Simulation summary

Fe3O3(OH)3·H2O (P212121) | r2SCAN+U+rVV10 | magnetization M: 0.0 Bohr magnetons per atom
Cu2 In1 Ir1 O6 (C2/c) | r2SCAN+U | magnetization M: 0.0 Bohr magnetons per atom
Y2FeC2 (C2/m), (001) surface, 5.6 Å film | r²SCAN (remark: doubtful: the cell isn't fully relaxed) | magnetization M: 0.4 Bohr magnetons per atom
NaZnAs (P4/nmm) | r²SCAN | magnetization M: 0.0 Bohr magnetons per atom
Ir4 Ni1 V5 (P4/mmm) | r²SCAN | magnetization M: 0.4 Bohr magnetons per atom
Ni3B7O13Br (F-43c) | r²SCAN | magnetization M: 0.0 Bohr magnetons per atom
Co5 Sc12 Zn1 (Immm) | r²SCAN | magnetization M: 0.0 Bohr magnetons per atom
B20 manganese monogermanide, -2% biaxial strain in the (111) plane | HSE | magnetization M: 1.3 Bohr magnetons per atom; vs measured: unstrained MnGe (cubic B20 (FeSi type), P213): saturation moment per atom 1 μB (ceramic, high-field magnetisation)
titanium tritelluride (P4/mmm), +1% biaxial strain in the (110) plane | r²SCAN | magnetization M: 0.5 Bohr magnetons per atom
GdOH (R-3m), on the lattice of AcOH | r2SCAN+SOC | magnetization M: 2.3 Bohr magnetons per atom
Co2 Ge1 Ni2 Si1 (P4mm) | HSE | magnetization M: 0.6 Bohr magnetons per atom
Cl1 Eu1 F1 (P4/nmm), -1% uniaxial strain along [001] | r²SCAN | magnetization M: 2.3 Bohr magnetons per atom
ferrobustamite (Ca<sub>5</sub>FeSi<sub>6</sub>O<sub>18</sub>) | r2SCAN+U | magnetization M: 0.1 Bohr magnetons per atom
Cu2SnS3 (Cc) | r2SCAN+rVV10 | magnetization M: 0.0 Bohr magnetons per atom
beta-tantalum oxynitride | HSE | magnetization M: 0.0 Bohr magnetons per atom
Cs2 F7 Hg2 (P-1) | r²SCAN | magnetization M: 0.1 Bohr magnetons per atom